First-principles data

[PBEsol+DMFT] Ti₃NbAl₂ [No. 123]: γel = 11.922 mJ/(mol K²)
[PBEsol+DMFT] Co₄AuSn₅ [No. 123]: γel = 40.10 mJ/(mol K²)
[DFT (r2SCAN)] MgCuAgAu [No. 129]: energy above the ground-state hull = 66 meV/atom, E_coh = 3.21 eV/atom, density of states at the Fermi level = 0.27 per eV per atom, Sommerfeld parameter γ from the bare DOS at EF = 2.56 mJ/(mol K²), ρ_calc = 10.26 g cm⁻³, energy of formation including the spin-orbit interaction = -0.247 eV/atom
[r2SCAN+rVV10] AuSnSe [Pnma]: energy above the ground-state hull = 80 meV/atom, E_coh = 3.57 eV/atom, density of states at the Fermi level = 0.28 per eV per atom, Sommerfeld parameter γ from the bare DOS at EF = 1.98 mJ/(mol K²), ρ_calc = 9.06 g cm⁻³, energy of formation including the spin-orbit interaction = -0.230 eV/atom
[r2SCAN+U] BaMnIrO₆ [No. 149]: S_vib(50 K) = 18.9 J/(mol K), S_vib(100 K) = 54.0 J/(mol K), S_vib(200 K) = 123.3 J/(mol K), S_vib(298 K) = 183.6 J/(mol K), S_vib(600 K) = 316.8 J/(mol K), S_vib(1000 K) = 425.7 J/(mol K)
[DFT (r2SCAN)] β-Sr₂GeN₂: energy above the ground-state hull = 7 meV/atom, E_coh = 4.22 eV/atom, density of states at the Fermi level = 0.05 per eV per atom, Sommerfeld parameter γ from the bare DOS at EF = 0.55 mJ/(mol K²), ρ_calc = 4.87 g cm⁻³
[DFT (PBEsol)] α-Zr₂N₂S: S_298.15 = 96.80 J/(mol K)
[DFT (r2SCAN)] Mg₄Ag₃PtSb₄ [No. 215]: αV/3 (300 K) = 15.00 ppm/K, Grüneisen coefficient at a temperature of 300 K = 1.836, heat capacity at room temperature under constant pressure = 295.4 J/(mol K), S_298.15 = 456.7 J/(mol K)
[PBEsol+DMFT] Ti₇Au [No. 123]: γel = 46.608 mJ/(mol K²)
[PBEsol+DMFT] NbMoIr₂Co₄ [No. 6], 1 + 1 superlattice: γel = 23.752 mJ/(mol K²)
[DFT (r2SCAN)] HfRuGa [No. 189]: energy above the ground-state hull = 0.0 meV/atom, E_coh = 5.86 eV/atom, density of states at the Fermi level = 0.27 per eV per atom, Sommerfeld parameter γ from the bare DOS at EF = 1.92 mJ/(mol K²), ρ_calc = 12.02 g cm⁻³, energy of formation including the spin-orbit interaction = -0.700 eV/atom
[DFT (r2SCAN)] Ba₅Sr₂Ca₅ [No. 12]: energy above the ground-state hull = 36 meV/atom, E_coh = 1.99 eV/atom, density of states at the Fermi level = 0.93 per eV per atom, Sommerfeld parameter γ from the bare DOS at EF = 26.4 mJ/(mol K²), ρ_calc = 2.72 g cm⁻³
[DFT (r2SCAN)] MgGaRhO₄ [No. 91]: heat capacity Cv at 50 K = 9.8 J/(mol K), heat capacity Cv at 100 K = 37.8 J/(mol K), heat capacity Cv at 200 K = 94.5 J/(mol K), heat capacity Cv at 298 K = 127.4 J/(mol K), heat capacity Cv at 600 K = 160.3 J/(mol K), heat capacity Cv at 1000 K = 169.4 J/(mol K)
[PET-OMAD-S (machine-learned potential)] Ti₆Ga₂O [No. 225]: softest optical mode frequency at q = 0 (negative if unstable) = 129.5 cm⁻¹, αV/3 (300 K) = 9.341 ppm/K, Grüneisen coefficient at a temperature of 300 K = 1.435, heat capacity at room temperature under constant pressure = 202.05 J/(mol K), S_298.15 = 239.94 J/(mol K)
[DFT (r2SCAN)] Er₂Rh₃Si [No. 166]: energy above the ground-state hull = 10 meV/atom, density of states at the Fermi level = 0.49 per eV per atom, Sommerfeld parameter γ from the bare DOS at EF = 6.90 mJ/(mol K²), ρ_calc = 11.05 g cm⁻³
[DFT (r2SCAN)] YZn₃Al [No. 107]: energy above the ground-state hull = 29 meV/atom, E_coh = 2.81 eV/atom, density of states at the Fermi level = 0.33 per eV per atom, Sommerfeld parameter γ from the bare DOS at EF = 3.90 mJ/(mol K²), ρ_calc = 5.74 g cm⁻³
[DFT (r2SCAN)] Rh4Sb3As [Pm]: energy above the ground-state hull = 27 meV/atom, E_coh = 4.54 eV/atom, density of states at the Fermi level = 0.40 per eV per atom, Sommerfeld parameter γ from the bare DOS at EF = 7.52 mJ/(mol K²), ρ_calc = 9.87 g cm⁻³, energy of formation including the spin-orbit interaction = -0.496 eV/atom
[PBEsol+DMFT] Mo3W3Ge2 [R-3], 2 + 2 superlattice: γel = 7.936 mJ/(mol K²)
[DFT (r2SCAN)] SrZn₆Al₄ [No. 187]: energy above the ground-state hull = 121 meV/atom, E_coh = 2.35 eV/atom, density of states at the Fermi level = 0.28 per eV per atom, Sommerfeld parameter γ from the bare DOS at EF = 7.2 mJ/(mol K²), ρ_calc = 4.94 g cm⁻³
[harmonic phonons in HSE06 (as a correction to r2SCAN's)] stannite copper zinc silicon sulfide (Cu2ZnSiS4): phonon entropy at 298 K calculated with the HSE06 hybrid functional = 225.6 J/(mol K), heat capacity at 298 K in the harmonic approximation (HSE06) = 174.4 J/(mol K), ω_upper/ω_lower of the lowest phonon gap (HSE06, 1 if none) = 1.24, maximum HSE06 phonon frequency at Γ (no NAC) = 518 cm⁻¹, largest imaginary phonon frequency (HSE06, given as negative, 0 if none) = 0 cm⁻¹, HSE06 frequency of the softest zone-centre optic mode (negative when imaginary) = 84 cm⁻¹
[PBEsol+DMFT] Ti₂FeZn₃ [No. 166]: γel = 22.056 mJ/(mol K²)
[PBEsol+DMFT] MoSiO₂ [No. 156], at 1 GPa: γel = 3.244 mJ/(mol K²)
[PBEsol+DMFT] NbSi4C5 [I-4]: γel = 9.23 mJ/(mol K²)
[PBEsol+DMFT] MoP (molybdenum phosphide) [No. 194]: γel = 2.306 mJ/(mol K²); vs experiment: MoP (P-6m2): Sommerfeld coefficient 2.38 mJ/(mol K²) (from the heat capacity, on a single crystal)